Computed values

crystal & symmetry & system & experiment & functional & remark & result \\
\hline
Sb2TeSe2 & R-3m & electron transport & - & HSE06 + spin-orbit coupling & - & Seebeck coefficient at 300 K (doping 1e+18 per cm³) -316 μV/K; Seebeck coefficient at 300 K (doping 1e+20 per cm³) -93 μV/K; Seebeck coefficient at 300 K (doping 1e+21 per cm³) -59 μV/K \\
Cs2BaNp2O7 & I4/mmm & - & - & r2SCAN & - & net moment 0.0 μB per atom \\
WMoC2 & Pmm2 & - & - & r2SCAN & - & colour CIELAB (L*) 74; colour CIELAB (a*) 0.00; colour CIELAB (b*) -4; colour CIELAB (C*) 4 \\
Mg14ZnFeO16 & Pmmm & - & - & r²SCAN+U and HSE06 & - & strongest infrared line 385 cm-1; strongest infrared line's intensity 5072 km/mol; total infrared intensity 19315 km/mol; highest polar longitudinal frequency 706 cm-1 \\
SbB3O6 & C2 & at 300 K & - & r2SCAN & - & cubic forces at classical thermal displacements percent of harmonic 12 \\
Ba2AlTiTe5 & Cmc2_1 & - & - & r²SCAN+rVV10 & - & quadrupole coupling size (Ti) 35.8 MHz; highest NQR line (Ti) 7.65 MHz \\
La3ThSi8 & P6/mmm & - & - & r2SCAN & - & shear modulus 29 GPa; Young's modulus 78 GPa \\
Cd5S2Se3 & I4/mmm & -3.6% strain along [001], no Poisson relaxation & - & HSE06 & - & computed smallest direct gap 1.360 eV \\
Heusler Ni2HfAl & Fm-3m & - & formation enthalpy = -232.8 kJ/mol (high-temperature direct synthesis calorimetry) & r²SCAN+rVV10 & - & energy of formation -0.6 eV per atom \\
cubic Dy2O3 & - & Cr_Dy, Wyckoff site 8a, x = 0, y = 0, z = 0 & - & r²SCAN with HSE06 band edges & 4f levels left out & transition level above valence band (+3/+2) 0.53 eV; transition level below conduction band (+3/+2) 4.96 eV; transition level above valence band (+2/+1) 1.03 eV; transition level below conduction band (+2/+1) 4.45 eV; transition level above valence band (+1/0) 1.77 eV; transition level below conduction band (+1/0) 3.72 eV \\
Rb3KBr4 & Cmmm & - & - & r²SCAN+rVV10 & - & energy of formation -2.0 eV per atom \\
Ni6Zn2N & Fm-3m & - & - & PBEsol+DMFT & - & largest lasting moment of a d shell in the paramagnet 0.073 μB; largest instantaneous moment of a d shell 1.015 μB; mass enhancement of the quasiparticles 1.502 \\
GdPtZn2 & Cmcm & (170) surface & - & r2SCAN & - & surface energy 1.2 J/m² \\
Cu2TiSe3 & P2_1/m & - & - & r²SCAN+rVV10 shifted to the HSE06 gap & - & refractive index at 589 nm (at 34° from c) 3.23; refractive index at 589 nm (along b) 3.48; refractive index at 589 nm (at 45° from a) 4.73 \\
Sr2CaNpN4 & Fmm2 & - & - & r²SCAN shifted to the HSE06 gap & - & refractive index at 589 nm (along a) 2.82; refractive index at 589 nm (along b) 2.63; refractive index at 589 nm (along c) 2.82 \\
Pd(NH3)2(NO2)2 & P-1 & - & - & r²SCAN + spin-orbit coupling & - & valence spin splitting 0.00 meV; valence spin splitting coefficient α 0.00 eV Å; conduction spin splitting 0.00 meV; conduction spin splitting coefficient α 0.00 eV Å \\
tetragonal BaTiO3 & P4mm & interstitial O & - & DD-RSH-CAM & By its imaginary polar vibration the perfect crystal would distort at 0 K, and these numbers are for the undistorted form & zero phonon line (electron capture at charge +1) 3.03 eV; relaxation energy (electron capture at charge +1) 1.31 eV; mean phonon energy (electron capture at charge +1) 118 meV; lower bound on the Huang Rhys factor (electron capture at charge +1) 11.1; classical barrier to nonradiative capture (electron capture at charge +1) 0.56 eV; emission peak if radiative (electron capture at charge +1) 1.72 eV \\
EuMg2Si2 & I4/mmm & - & - & r2SCAN & - & magnetisation 0.78 T; spin polarisation at Fermi level 57 % \\
P4/mmm TiAlN2(001) [rock salt (100)] on R-3m Bi2Te3(0001) & - & - & - & r²SCAN+rVV10 & - & shortest distance across 2.93 Å \\
SrRuIn4 & Pmma & - & - & r2SCAN & metallic, and in good metals electrons carry most of the heat & bulk over shear modulus 2.12; longitudinal sound speed 3.66 km/s; transverse sound speed 1.97 km/s; mean sound speed 2.20 km/s; Debye temperature 226 K; minimum lattice thermal conductivity 0.50 W/(m K) \\
Gd0.5La1.5Sn2O7 & Fd-3m & random alloy & - & r2SCAN & - & volume 14 Å³ per atom \\
Tl2O & R-3m & - & - & r²SCAN + spin-orbit coupling & The undoped crystal's own electrons and holes change the coefficient by 10 μV/K or more up to 10¹⁸ per cm³ at 600 K and up to 10¹⁹ at 900 K, and the second set's often at heavier doping and lower temperature too. Those values, of which some even have their sign reversed, hang on the gap, and on giving electrons and holes the same relaxation time. r2SCAN usually makes a gap too narrow. HSE06 gives these bands a gap of 0.89 eV & undoped Seebeck coefficient (600 K) -228 μV/K; undoped Seebeck coefficient (900 K) -168 μV/K \\
Mg4PbP2As2 & P4/mmm & - & - & PBEsol & - & energy of formation -0.2 eV per atom \\
Ba2Ag2Te3 & C2/m & - & - & r²SCAN+rVV10 & - & bulk modulus 38 GPa \\